Calculated properties

According to HSE06 + SOC, holes in Li2CeN2 [P-3m1] has a (PF/τ)_max (300 K) of 15 ×10¹⁰ W/(m K² s), a (PF/τ)_max (600 K) of 46 ×10¹⁰ W/(m K² s) and a (PF/τ)_max (900 K) of 71 ×10¹⁰ W/(m K² s).
At the HSE level, N_{O}-H_{i} in A-type La2O3 (remark: the host may rearrange around N_O–H_i(+6); N_O–H_i(+6) may not be converged; shallow levels aren't counted) shows a maximum stable defect charge q of 6 e.
At the HSE level, Mg2ScPd2 [C2/m] (+1.6% uniaxial strain along [001]) shows a lowest zone-centre optic mode frequency (negative when imaginary) of 80.60 cm⁻¹.
At the r²SCAN level, Ti2VGa [Ama2] shows a largest sphere-integrated spin magnetic moment of 1.62 Bohr magnetons and a stabilization energy of the best altermagnetic state over the best competing magnetic state of -80 meV per magnetic atom.
At the r²SCAN+U level, monoclinic Cs2Ni3F8 [C2/m] shows a CBM effective mass of 36.00 m_e.
At the HSE06+D3(BJ) level, trigonal NbPt4Se8Te2 [P3m1] (+0.8% biaxial strain in the (0001) plane) shows an average DOS within approximately ±0.4 eV of the Fermi level of 0.245 states/eV per atom.
At the PBEsol+DMFT level, cubic MgLa3Fe [Pm-3m] shows a largest persistent d-electron local moment in the paramagnet of 0.277 Bohr magnetons, a maximum instantaneous local moment of a d shell of 1.746 Bohr magnetons and an effective mass enhancement of 1.111.
At the r²SCAN+U level, monoclinic Ag2PbMnF8 [P2/m] shows a density of states effective mass for electrons of 6.0 m_e, an effective density of states in the conduction band at 300 K of 3.7e+20 per cm³, a spacing of the two lowest conduction bands in the spin channel of the CBM of 0.20 eV, an effective hole mass of 9.7 m_e, a density-of-states mass m_d* for holes of 12 m_e and a N_v at 300 K of 1e+21 per cm³.
According to GGA-PBEsol, tetragonal Lu2PdAg [P4/mmm] (+1.5% uniaxial strain along [110], other dimensions held) has a lowest zone-centre optic mode frequency (negative when imaginary) of 65.49 cm⁻¹.
At the r²SCAN+rVV10 level, glassy HfO2-SrO (42 mol% SrO, balance HfO2) (remark: a learned potential made the glass) shows an optical dielectric constant of 3.68 and a static dielectric constant of 15.2.
According to r²SCAN, a (132) slab of triclinic Sr13Rh2 [P-1] (top layer 2 Sr, then Sr9Rh2) has an outward relaxation of surface Sr atoms relative to the slab center of -0.14 Å.
At the HSE level, Mn2AlB2 MAB phase (+2% uniaxial strain along [100]) shows a mean atomic volume of 9 Å³/atom. When unstrained Mn2AlB2 (Cmmm) is measured, the volume is 9.35 Å³/atom (diffraction).
At the r²SCAN level, hexagonal SrMg3Au2 [P6/mmm] shows a Fermi-level DOS including spin-orbit effects of 0.46 per eV per atom.
At the r²SCAN+rVV10 level, In4Te3 [Pnnm] shows a bulk modulus of 31 GPa.
According to r²SCAN, PdSnP [P21/c] has a shear modulus of 48.5 GPa, a Young's modulus of 127 GPa, a Poisson's ratio σ of 0.31, a theoretical density of 7.35 g/cm^3, a B of 106 GPa and a universal anisotropy factor A_U of 2.4.
According to r²SCAN+rVV10, triclinic C13H10N2O6S [P-1] has a mean net atomic charge of C from Bader analysis of 0.16 e, a mean net atomic charge of H from Bader analysis of 0.20 e, a mean net atomic charge of O from Bader analysis of -1.03 e, a mean net atomic charge of N from Bader analysis of -0.54 e and a mean net atomic charge of S from Bader analysis of 3.20 e.
At the r²SCAN level, hexagonal Ti4GeC2Bi [P-6m2] shows a formation enthalpy of -0.8 eV atom⁻¹.
At the HSE level, monoclinic K2Ru(NO)(NO2)2Cl3 [P21/m] shows a theoretical E_g^dir of 3.60 eV and a theoretical SOC-corrected band gap of 3.51 eV.
At the r²SCAN+rVV10 with HSE06 band edges level, Fm-3m KF(100) on R-3m KErS2(10-14) (remark: 4f levels left out) shows a valence band offset (film relative to the substrate) of -4.46 eV and a conduction band offset (film relative to the substrate) of 0.74 eV.
According to r²SCAN, TiPt2Al4 [R-3m] has a slope of ln(magnetic moment) vs. ln(volume) of 1.44 and a B of 155 GPa.
According to r²SCAN, monoclinic HfTaTi2O8 [C2/m] has a net spin moment of 0.1 μB/atom.
According to HSE, Eu on Y's site in YAlO3 [Pnma] has an E_ZPL (hole capture, initial charge -1) of 4.20 eV, a relaxation energy for hole capture in charge state -1 of 1.07 eV, an average phonon energy for hole capture in charge state -1 of 70 meV, a S (Huang–Rhys, lower bound) for h⁺ capture at q = -1 of 15.4 and a free-to-bound emission peak (radiative hole capture, initial q = -1) of 3.13 eV.
At the r²SCAN level, hexagonal Ce3BeCrS7 [P63] shows a mean Ce Bader volume of 20.1 Å3, a mean Be Bader volume of 2.0 Å3, a mean Cr Bader volume of 9.5 Å3 and a mean S Bader volume of 27.0 Å3.
At the r²SCAN+rVV10 level, Y4GaTe3 [P2/c] shows an Y 4d projected DOS at the Fermi level (states/eV per Y atom) of 0.49, a Ga 4s projected DOS at the Fermi level (states/eV per Ga atom) of 0.002, a Ga 4p projected DOS at the Fermi level (states/eV per Ga atom) of 0.16, a Te 5s projected DOS at the Fermi level (states/eV per Te atom) of 0.003 and a Te 5p projected DOS at the Fermi level (states/eV per Te atom) of 0.054.
According to r²SCAN, Mg2Pd4Zn3 [C2/m] has a bare Drude plasma energy of 6.63 eV, a lowest unscreened intraband plasma energy over electric-field directions of 5.24 eV, a plasmonic quality factor −ε_1/ε_2 at 633 nm of 1.2, a percentage of solar radiation absorbed by an opaque slab of 27 %, a visible transmittance T_vis at a film thickness of 10 nm of 40 % and a width of the hyperbolic frequency range of 0.00 eV.
According to r²SCAN, LaRuGeN [P4/nmm] has a number of 4s electrons per germanium atom in filled states of 1.2, an occupied Ge 4s band centre relative to E_F of -9.09 eV, a number of 4p electrons per germanium atom in filled states of 2.4, an occupied Ge 4p band centre relative to E_F of -3.78 eV, a number of 2p electrons per nitrogen atom in filled states of 4.0 and an occupied N 2p band centre relative to E_F of -3.41 eV.
According to r²SCAN+rVV10, a Mo(110) coating on CaZrO3(001) has an interfacial separation of 1.70 Å.
At the revPBE level, orthorhombic EuGa2Se4 [Fddd] shows a m_spin(Eu) of 6.89 Bohr magnetons.
At the SevenNet-l3i5 (machine-learned potential) level, HfTa2NbC3 [R3m] shows a lowest zone-centre optic mode frequency (negative when imaginary) of 79.72 cm⁻¹.
At the r²SCAN level, orthorhombic Pd3CuAu2 [Cmmm] shows a plasma frequency of 6.01 eV, a Fermi-surface rms average of v_F of 6.49 ×10⁵ m/s, a ρ_0λ product of 10.1 ×10⁻¹⁶ Ω m², a lowest plasma frequency ω_p of 5.63 eV, a maximum Drude plasma frequency of 6.19 eV and a ρλ along the most favorable axis of 9.07 ×10⁻¹⁶ Ω m².
According to HSE, a random substitutional alloy of Lu0.25Tb0.75VO4 [I41/amd] (remark: 4f levels left out) has a theoretical bandgap bowing coefficient b of 0.02 eV.
According to GGA-PBEsol, tetragonal LaMnIn5 [P4/mmm] (-1% biaxial strain in the (100) plane) has a c-axis lattice parameter of 7.526 Å, a theoretical density of 7.812 g/cm^3, an average nearest-neighbor distance ⟨d_NN⟩ of 2.893 Å, a minimum first-shell coordination distance d_min of Mn of 2.734 Å, a maximum first-shell Mn–neighbour separation r_max of 2.763 Å and an out-of-plane strain ε_⊥ for the (100) orientation of 0.632 %.